DFT results

| compound | symmetry | functional | ΔEf [eV per atom] | experiment |
|---|---|---|---|---|
| ZrTiAu4 | P4/mmm | DFT (r2SCAN) | -0.55 | - |
| Ni3Ti-type ZrPd3 | - | BEEF-vdW | -0.79 | formation enthalpy -337.6 kJ/mol (powder, direct synthesis calorimetry) |
| AgIBr5 | P-1 | r²SCAN+rVV10 | -0.11 | - |
| HgCdSn2Se4 | C2/m | DFT (PBEsol) | -0.37 | - |